- magnesium iridium boride (Mg3Ir5B2) in P4/mbm: r²SCAN ΔHf -0.5 eV atom⁻¹
- vanadium tungsten silicide (V5W5Si6) in Cm: r²SCAN ΔHf -0.4 eV atom⁻¹
- ZrSi2O6 in C2/c, Si interstitial (Si_i): r2SCAN with HSE06 band edges (4+/2+) transition level above the valence band 2.75 eV, (4+/2+) transition level below the conduction band 4.04 eV, (2+/+) double donor level above the valence band 4.32 eV, (2+/+) double donor level below the conduction band 2.46 eV, (+/0) donor level above the valence band 4.74 eV, (+/0) donor level below the conduction band 2.05 eV
- Ca-Pt-Ga-Sn compound CaPtGaSn in Cmc21: r²SCAN DOS(EF) (with SOC) 0.27 per eV per atom
- potassium calcium cobalt fluoride (K2CaCoF6) in P2/m: r2SCAN+U E_hull 32 meV per atom, ρ 3.17 g cm⁻³
- rubidium thallium calcium fluoride (RbTlCaF4) in I4mm: HSE calculated minimum direct band gap 5.48 eV, calculated band gap in the presence of spin-orbit coupling 5.24 eV, calculated direct gap Eg,dir with spin-orbit coupling included 5.24 eV
- lanthanum tungsten nitride (LaWN3) in P4mm: r²SCAN volume-specific absorption cross-section σ_abs/V of a small sphere in H₂O (400–700 nm) 4.1 μm²/μm³, volume-specific absorption cross-section σ_abs/V of a small sphere in H₂O (700–1350 nm) 2.9 μm²/μm³
- skippenite (Bi2TeSe2) in R-3m, Te on Bi's site: r2SCAN+rVV10 with HSE06 band edges no-phonon line energy for electron trapping by the defect in charge state 0 0.62 eV, dFC (electron capture, initial charge state 0) 0.57 eV, ⟨ħω⟩ (e⁻ capture, initial q = 0) 9 meV, S (Huang–Rhys, lower bound) for e⁻ capture at q = 0 62.4, classical barrier height Eb for radiationless electron capture at defect charge 0 0.00 eV
- ordered In0.6Al0.4As0.8Sb0.2 in Imm2: PET-OMAD-S (machine-learned potential) modulus of rigidity (Hill average) 25.84 GPa, Young's modulus E in the Hill approximation 66.94 GPa, Voigt-Reuss-Hill Poisson ratio ν_VRH 0.295, Vickers hardness HV from an empirical formula 3.902 GPa, longitudinal acoustic velocity (polycrystalline average) 4.211 km/s, shear sound speed (polycrystalline) 2.271 km/s
- Mg-Pd-Cu compound MgPd5Cu2 in I4/mmm: r²SCAN CIE L* 82, CIELAB a* 1, colour coordinate b* 5, chroma in the CIE L*a*b* colour space 5
- Rb2Sb4S7 in P-1: r2SCAN+rVV10 modulus of rigidity 7 GPa, Young's modulus of elasticity 18 GPa
- SrCo4In2Ge4 in I-42m: r2SCAN with spin–orbit coupling spin-orbit-induced spin splitting in the valence band 32 meV, linear-in-k valence-band spin-splitting parameter 0.18 eV Å, spin splitting ΔCB 4 meV, k-linear conduction-band spin-splitting coefficient 0.10 eV Å
- Bi2Cu2HfO4Se2 in I4/mmm: r²SCAN electron effective mass for density of states calculations 0.25 m₀, conduction-band effective DOS at 300 K 3.1e+18 cm⁻³, energy difference between the first and second conduction bands 0.82 eV, hole mass 0.89 m₀, mh* (DOS) 2.9 m₀, effective density of states for holes at T = 300 K 1.2e+20 cm⁻³
- strontium tantalum oxide (Sr3Ta4O12) in Im-3: r²SCAN phonon energy ħω below which 50% of the resistivity ρ(77 K) arises 17 meV
- titanium manganese cobalt germanide (TiMnCoGe) in F-43m: r²SCAN maximum thickness-shear electromechanical coupling coefficient k² 0.7 %, maximum e31,f of a clamped film 0.74 C/m2, maximum thin-film energy harvesting figure of merit 1.1 GPa
- GeNb2O6 in Cc: r²SCAN ΔHf -2.5 eV atom⁻¹
- CdEr3N in Pm-3m: r²SCAN density of states N(E) averaged over approximately EF ± 0.2 eV 1.591 states/eV per atom, spin polarization near EF -80.00 %, maximum atom-resolved spin moment 2.885 μ_B
- hafnium palladium bismuth antimonide (Hf3Pd4Bi2Sb2) in I-42m: r²SCAN (remark: signs depend on the cell's orientation) piezoelectric constant d14 1.3 pC/N, piezoelectric constant d36 2.4 pC/N
- Ba-Ag compound BaAg5 in P6/mmm: r²SCAN luminous transmittance T_lum for a 10 nm thin film 48 %, width of the hyperbolic region 0.00 eV, mean ε2 over 800–2500 nm (interband only, no Drude term) 27
- sodium tin selenide (Na6Sn2Se7) in C2/c: r2SCAN+rVV10 shifted to the HSE06 gap calculated onset energy in excess of the band gap Eg 0.09 eV, threshold energy for direct absorption of 10 per micrometer 2.99 eV, α_dir(589 nm) 0.00 per μm, ideal PCE at 0.5 μm absorber thickness (direct transitions only) 12.1 %
- PbMoO3(SeO3) in P-1: r²SCAN volume 15 Å³/atom [observed: volume 14.53 Å³/atom (200 K, diffraction)]
- LaMgPH2 in P4mm: r²SCAN electric field gradient Vzz at La 22.5 ×10²¹ V/m², lanthanum electric field gradient (EFG) asymmetry parameter 0.00, La quadrupolar coupling magnitude 112 MHz, highest ν_NQR(La) 24.0 MHz, electric field gradient Vzz at Mg -1.22 ×10²¹ V/m², magnesium electric field gradient (EFG) asymmetry parameter 0.00
- CsMgPuF6 in Imma: r²SCAN ΔHf -3.8 eV atom⁻¹
- V-Mo compound VMo6 in R-3m: HSE density of states N(E) averaged over approximately EF ± 0.4 eV 0.412 states/eV per atom